Calculated properties

As1 S3 Zn1 (space group C2/m, No. 12), +1% isotropic strain within the (001) plane
functional: HSE06+D3
wavenumber of the lowest-lying optical phonon at the Brillouin zone centre (negative if imaginary): 51.78 cm-1

Ba1 La2 Se3 (space group P-3m1, No. 164)
functional: MACE-MPA-0 (machine-learned potential)
wavenumber of the lowest-lying optical phonon at the Brillouin zone centre (negative if imaginary): 71.55 cm-1

O4 Si1 Ti1 (space group I4_1/a, No. 88)
functional: GGA-PBEsol
wavenumber of the lowest-lying optical phonon at the Brillouin zone centre (negative if imaginary): 225.6 cm-1

In1 Nb1 O4 (space group Cmcm, No. 63)
functional: r2SCAN+D3(BJ)
wavenumber of the lowest-lying optical phonon at the Brillouin zone centre (negative if imaginary): 112.2 cm-1
orientationally averaged electronic relative permittivity ε_r,∞: 3.653
polarization-averaged long-wavelength refractive index: 1.911

As2 B5 Sb3 (space group Imm2, No. 44)
functional: r²SCAN
wavenumber of the lowest-lying optical phonon at the Brillouin zone centre (negative if imaginary): 107.1 cm-1

Au5 Pt1 (space group Cmmm, No. 65), under biaxial strain of -3.6% in the (100) plane, other dimensions fixed
functional: SevenNet-l3i5 (machine-learned potential)
wavenumber of the lowest-lying optical phonon at the Brillouin zone centre (negative if imaginary): 70.13 cm-1

Br2 F1 La1 (space group P6_3/mmc, No. 194), +1.5% strain along [11-20], no Poisson relaxation
functional: HSE06+D3
wavenumber of the lowest-lying optical phonon at the Brillouin zone centre (negative if imaginary): 11.02 cm-1

ordered Cs0.25K0.25Rb0.5LiTe (space group I4mm, No. 107)
functional: r2SCAN+D4
wavenumber of the lowest-lying optical phonon at the Brillouin zone centre (negative if imaginary): 53.46 cm-1
orientationally averaged electronic relative permittivity ε_r,∞: 4.158
polarization-averaged long-wavelength refractive index: 2.039
n_e − n_o: -0.069

Bi1 In1 O8 Ta2 (space group P-1, No. 2), +0.8% isotropic strain within the (001) plane
functional: MACE-MPA-0 (machine-learned potential)
wavenumber of the lowest-lying optical phonon at the Brillouin zone centre (negative if imaginary): 49.81 cm-1

Cd1 Mg2 S2 Se1 (space group R3m, No. 160), 4 GPa
functional: r²SCAN
wavenumber of the lowest-lying optical phonon at the Brillouin zone centre (negative if imaginary): 38.10 cm-1

P2 Sc1 Ta1 (space group R-3m, No. 166)
functional: GGA-PBEsol
wavenumber of the lowest-lying optical phonon at the Brillouin zone centre (negative if imaginary): 128.6 cm-1

1T-SnSe2 (space group P-3m1), +4.5% uniaxial strain along [11-20]
functional: r2SCAN+D3(BJ)
wavenumber of the lowest-lying optical phonon at the Brillouin zone centre (negative if imaginary): 121.0 cm-1
κ_ph(300 K) perpendicular to the c axis: 7.426 W/mK
observed: unstrained SnSe2 (P-3m1): thermal conductivity 6.9 W/(m K) (single crystal, in the basal plane, 300 K, laser flash)

Cd1 Se4 Sn1 Zn1 (space group I-4, No. 82), +2% isotropic strain within the (001) plane
functional: GGA-PBEsol
wavenumber of the lowest-lying optical phonon at the Brillouin zone centre (negative if imaginary): 56.86 cm-1

kotulskite (PdTe) (space group P63/mmc), -1.5% uniaxial strain along [0001]
functional: HSE
wavenumber of the lowest-lying optical phonon at the Brillouin zone centre (negative if imaginary): 73.29 cm-1

Au2 S2 Se2 Si1 Zn1 (space group C2, No. 5)
functional: r²SCAN
remark: doubtful: this method may have relaxed the cell to another structure than the given one
wavenumber of the lowest-lying optical phonon at the Brillouin zone centre (negative if imaginary): 14.45 cm-1
orientationally averaged electronic relative permittivity ε_r,∞: 7.250

Al6 As5 Sb1 (space group P3m1, No. 156)
functional: GGA-PBEsol
wavenumber of the lowest-lying optical phonon at the Brillouin zone centre (negative if imaginary): 39.03 cm-1